{"formula": "Mg-Pt-Zn compound Mg3PtZn2", "sg": "P4/mmm, tetragonal", "xc": "DFT (PBEsol)", "calculated band gap Eg [eV]": 0.0}
{"formula": "Ir2Sn", "sg": "Pnma", "xc": "HSE06 hybrid DFT", "calculated band gap Eg [eV]": 0.0}
{"formula": "InSCl", "sg": "P2_1/c, monoclinic", "xc": "HSE06 hybrid DFT", "calculated band gap Eg [eV]": 3.4}
{"formula": "lithium gallium hydride (LiGaH3)", "sg": "P2_1/c, monoclinic", "xc": "HSE06 hybrid DFT", "calculated band gap Eg [eV]": 4.0}
{"formula": "ordered In0.5Ga0.5Sb", "sg": "R3m, rhombohedral", "xc": "rev-vdW-DF2", "calculated band gap Eg [eV]": 0.0, "observed": "In0.5Ga0.5Sb (alloy, F-43m): band gap = 0.43 eV"}
{"formula": "cesium thallium titanium bromide (CsTlTiBr6)", "sg": "P312, trigonal", "xc": "HSE06 hybrid DFT", "calculated band gap Eg [eV]": 2.4}
{"formula": "cubic Ti3Sb", "case": "-2.4% (001) biaxial strain", "xc": "DFT (PBEsol)", "calculated band gap Eg [eV]": 0.0, "observed": "unstrained Ti3Sb (Pm-3n): band gap = 0 eV (a metal, no gap)"}
{"formula": "Pb5GeBr12", "sg": "C2/m", "xc": "r²SCAN+rVV10", "calculated band gap Eg [eV]": 2.5}
{"formula": "DyAuGe", "sg": "P63mc", "xc": "r2SCAN meta-GGA", "remark": "4f levels left out", "calculated band gap Eg [eV]": 0.0}
{"formula": "lanthanum silver tin selenide (LaAgSnSe3)", "sg": "P2_1/m, monoclinic", "xc": "HSE06 hybrid DFT", "calculated band gap Eg [eV]": 1.6}
{"formula": "ordered Sc0.75In0.25N", "sg": "I4/mmm, tetragonal", "case": "1.5 GPa", "xc": "evGW@r²SCAN", "calculated band gap Eg [eV]": 1.9}
{"formula": "Ti-V-Mn compound Ti4VMn5", "sg": "P4/mmm, tetragonal", "xc": "r2SCAN meta-GGA", "calculated band gap Eg [eV]": 0.0}